## Ti3BO (Cmcm), (130) facet
DFT (r2SCAN) results
WF: 3.8 eV

## Hf6BiN2 (C2221)
DFT (r2SCAN) results
K_0: 152 GPa

## SrLa2Se4 (Fd-3m)
DFT-PBEsol results
lowest optical phonon frequency at Γ (imaginary shown as negative): 30.89 1/cm
mean high-frequency relative permittivity: 5.455
zero-frequency electronic refractive index (directional average): 2.336
n_e − n_o: 0.000

## Ba4AgIn2 (I4/mmm)
DFT (r2SCAN) results
number of electrons in occupied 5p states per Ba atom: 6.0
Ba 5p-band center vs. E_F (occupied states): -14.29 eV
number of electrons in occupied 4d states per Ag atom: 9.9
Ag 4d-band center vs. E_F (occupied states): -4.60 eV
number of electrons in occupied 5s states per In atom: 1.7
In 5s-band center vs. E_F (occupied states): -4.96 eV

## ordered InZr0.5Ti0.5 (P4mm)
DFT-PBEsol results
volume: 21 Å^3/atom

## defect chalcopyrite HgIn2Se4
vdW-DF-cx results
lattice parameter a: 5.852 Å
cell length c: 11.565 Å
experiment: a = 5.764, c = 11.8 Å

## HgZn2SeTe2 (Pm), Cd(Zn) defect (site 4 of 4), 12.5% Cd-doped
r2SCANh results
theoretical largest E_g near the Fermi energy: 0.998 eV
theoretical energy gap between occupied and unoccupied states: 0.998 eV

## ordered Hg0.75Zn0.25Te (P-43m)
HSE06+D3 results
net spin moment: 0.0 μ_B/atom

## GdCu2Ge2 (I4/mmm)
DFT (r2SCAN) results
avg. Im ε_inter for λ from 800 to 2500 nm: 26

## Lu2Ni12As7 (P-6)
DFT (r2SCAN) results
Lu 5d partial density of states at the Fermi level per eV per Lu atom: 0.46
Lu 4f partial density of states at the Fermi level per eV per Lu atom: 0.002
Ni 3d partial density of states at the Fermi level per eV per Ni atom: 0.61
As 4s partial density of states at the Fermi level per eV per As atom: 0.024
As 4p partial density of states at the Fermi level per eV per As atom: 0.30

## CoAgTe4 (P2/m)
DFT (r2SCAN) results
volume: 26 Å^3/atom

## SrY2S4 (Pnma)
hybrid DFT (HSE06) results
theoretical direct band gap: 2.76 eV
theoretical energy gap including spin-orbit interaction: 2.76 eV
experiment: band gap = 3.1 eV (orthorhombic)

## Rb4NaCe3O8 (R-3m)
r2SCAN+U results
average QTAIM charge of Rb: 0.81 e
average QTAIM charge of Na: 0.87 e
average QTAIM charge of Ce: 2.23 e
average QTAIM charge of O: -1.35 e

## Ni2RhGa (P4/mmm)
DFT (r2SCAN) results
N(E_F): 0.69 per eV per atom

## Sr2Ca2BiSbO (I4mm)
HSE06 + SOC results
intrinsic thermopower at 600 K: -107 μV/K
intrinsic thermopower at 900 K: -81 μV/K

## RbCuRuF6 (C2/c)
DFT (r2SCAN) results
E above hull: 41 meV per atom
cohesive energy of the solid: 3.95 eV/atom
volumetric mass density: 4.32 g/cm³

## hexagonal WSi2, Rh(Si) defect, substituted fraction x = 1/18
DFT (r2SCAN) results
substitutional energy: 0.2 eV

## NaGdGeO4 (Pnma)
DFT (r2SCAN) results
electron DOS effective mass: 0.48 mₑ
effective conduction band density of states (300 K): 8.3e+18 cm⁻³
energy separation to the next conduction band of the same spin: 0.78 eV
effective mass (holes): 3.8 mₑ
hole DOS mass m_dh: 6.7 mₑ
valence-band effective DOS at 300 K: 4.4e+20 cm⁻³

## β-brass (CuZn) (Pm-3m)
DFT-PBEsol results
remark: without LO-TO splitting
ω_max(Γ): 211 1/cm

## MnTiCl6 (P-31m)
r2SCAN+U+rVV10 results
c-axis electron effective mass: 4.2 mₑ

## ordered In1.5Ga1.5Sn4 (Immm), 119Sn Mössbauer parameters
DFT (r2SCAN) results
average Mössbauer isomer shift (IS) referenced to CaSnO3 or SnO2: 2.72 mm/s

## In4Se3 (R-3m)
DFT (r2SCAN) results
formation enthalpy: -0.5 eV/atom

## red bronze KMo3O9 (C2/m)
SCAN results
Mo spin magnetic moment m_s: 0.00 μ_B

## Ba3ScCo2O9 (P-3m1)
DFT-PBEsol results
remark: doubtful
volume: 12 Å^3/atom